Magnesium has a first ionization energy of 738 kJ/mol. The element iron has a first ionization energy of 762 kJ/mol. Tables give the first ionization energy of praseodymium as 528 kJ/mol. Beryllium has a first ionization energy of 900 kJ/mol.